{"compound": "Ca2ZrTiSi2O10", "space_group": "P-1", "system": "lanthanum at the calcium position", "method": "r2SCAN with HSE06 band edges", "remark": "further charges may be stable", "charge-state transition level (0/+) referenced to the VBM [eV]": 3.83, "charge-state transition level (0/+) under the CBM [eV]": 1.19}
{"compound": "La2SbS5Br", "space_group": "Pnma", "method": "r2SCAN", "me* [m_e]": 0.27}
{"compound": "LaZn2Ge2", "space_group": "C2/m", "method": "PBEsol", "bulk resistivity at room temperature [micro-ohm cm]": 28.6}
{"compound": "Ta3N4", "space_group": "I4/mmm", "method": "r2SCAN", "average volume per atom [Å3/atom]": 11.2}
{"compound": "Ba2GdPuO6", "space_group": "Fm-3m", "method": "r2SCAN+U", "E_hull [meV/atom]": 0.0, "mass density [g/cm^3]": 7.62}
{"compound": "Pd3PtS4", "space_group": "P42/m", "method": "r2SCAN+SOC", "SOC-induced valence-band spin splitting [meV]": 0.00, "valence-band spin-splitting coefficient α [eV Å]": 0.00, "spin-orbit-induced spin splitting in the conduction band [meV]": 0.00, "CB spin-splitting coefficient α [eV Å]": 0.00}
{"compound": "Pb2O(OH)I", "space_group": "C2/m", "system": "holes", "method": "r2SCAN+SOC", "largest ratio of power factor to scattering time at 300 K [×10¹⁰ W/(m K² s)]": 17, "largest ratio of power factor to scattering time at 600 K [×10¹⁰ W/(m K² s)]": 32, "largest ratio of power factor to scattering time at 900 K [×10¹⁰ W/(m K² s)]": 40}
{"compound": "NiRh4ZnGa2", "space_group": "P4/mmm", "method": "r2SCAN", "mean Bader effective charge QB of Ni [e]": 0.31, "mean Bader effective charge QB of Rh [e]": -0.52, "mean Bader effective charge QB of Zn [e]": 0.51, "mean Bader effective charge QB of Ga [e]": 0.63}
{"compound": "YAg(100) grown on SrHCl(001)", "method": "r2SCAN+rVV10", "remark": "this method failed a lab check: work of separation", "work of separation [J/m²]": 0.49}
{"compound": "RbSn2VBr8", "space_group": "P-1", "method": "r2SCAN+U+rVV10", "magnetic moment [μB per atom]": 0.17}
{"compound": "Ag5HgSbO6", "space_group": "P-31c", "method": "r2SCAN", "shear modulus [GPa]": 20.3, "elastic modulus (E) [GPa]": 57.5, "Poisson's ratio (μ)": 0.42, "mass density [g/cm^3]": 8.44, "bulk modulus of elasticity [GPa]": 114, "universal anisotropy index A^U": 2.5}
{"compound": "fcc titanium", "method": "EAM (force field)", "modulus of rigidity (Hill average) [GPa]": 34.02, "modulus of elasticity (Hill average) [GPa]": 91.54, "elastic constant C11 [GPa]": 119.9, "elastic constant C12 [GPa]": 87.82, "elastic constant C44 [GPa]": 55.99, "Poisson's ratio (Hill)": 0.345, "observed": "Ti (P63/mmc): Young's modulus = 120 GPa (typical value), Poisson's ratio = 0.34 (>99% purity); Ti (α, P63/mmc): shear modulus = 42 GPa (300 K)"}
{"compound": "Ca2MgCu4Ge3", "space_group": "P-4m2", "method": "r2SCAN", "average volume per atom [Å3/atom]": 17.6}
{"compound": "LiCuTe", "space_group": "F-43m", "method": "r2SCAN+rVV10", "average volume per atom [Å3/atom]": 18.6}
{"compound": "K3UBr6", "space_group": "P21/c", "method": "r2SCAN+U shifted to the HSE06 gap", "photon energy at which the direct absorption coefficient reaches 1 μm⁻¹ [eV]": 3.16, "calculated optical absorption onset relative to Eg [eV]": 0.06, "photon energy at which the direct absorption coefficient reaches 10 μm⁻¹ [eV]": 3.29, "α_direct at λ = 589 nm [per μm]": 0.00, "ideal solar conversion efficiency of a 0.5 micron thick PV cell without phonon-assisted absorption [%]": 2.0}
{"compound": "AgMgGaSe3", "space_group": "Cm", "method": "r2SCAN+rVV10", "hole mass along the b-axis [m_e]": 0.31, "hole band mass in a direction inclined at 10° to [001] [m_e]": 2.7, "m* of holes at 10° from the normal to (100) [m_e]": 8.1}
{"compound": "titanium pyrophosphate", "space_group": "Fdd2", "method": "r2SCAN+rVV10", "shear modulus [GPa]": 44, "elastic modulus (E) [GPa]": 105}
{"compound": "Bi2Te2O7", "space_group": "C2/m", "method": "r2SCAN", "remark": "has imaginary modes; without LO-TO splitting", "highest phonon wavenumber at q = 0 (without LO–TO splitting) [cm⁻¹]": 713}
{"compound": "TiTaC", "space_group": "P3m1", "method": "r2SCAN", "L*": 75, "a* value": 0.00, "CIELAB yellow-blue coordinate b*": 3, "CIE 1976 a,b chroma": 3}
{"compound": "InGa3PSb3", "space_group": "Pmm2", "system": "in the InAl3PSb3 lattice", "method": "HSE06", "remark": "without LO-TO splitting", "highest phonon wavenumber at q = 0 (without LO–TO splitting) [cm⁻¹]": 314}
{"compound": "TiNiPd2Pt2", "space_group": "Pmc21", "method": "r2SCAN", "volume magnetization μ0M [T]": 0.067, "spin polarisation P(EF) [%]": -38}
{"compound": "silver antimonate", "space_group": "Fd-3m", "method": "HSE06", "calculated VBM–CBM gap [eV]": 2.07, "observed": "band gap = 2.3 eV (powder, spectroscopic ellipsometry)"}
{"compound": "GeSi3", "space_group": "P-4m2", "system": "holes", "method": "r2SCAN+SOC", "remark": "The undoped crystal's own electrons and holes change the coefficient by 10 μV/K or more up to 10¹⁸ per cm³ at 600 K and up to 10¹⁹ at 900 K, and the second set's often at heavier doping and lower temperature too. Those values hang on the gap, and on giving electrons and holes the same relaxation time. r2SCAN usually makes a gap too narrow. HSE06 gives these bands a gap of 0.89 eV", "thermopower at 900 K for a doping level of 1e+18 cm⁻³ [μV K⁻¹]": 168, "thermopower at 900 K for a doping level of 1e+19 cm⁻³ [μV K⁻¹]": 398, "thermopower at 900 K for a doping level of 1e+20 cm⁻³ [μV K⁻¹]": 251, "thermopower at 900 K for a doping level of 1e+21 cm⁻³ [μV K⁻¹]": 92}
{"compound": "Hf4BCS2", "space_group": "P2/m", "method": "r2SCAN", "g(EF) [per eV per atom]": 0.28}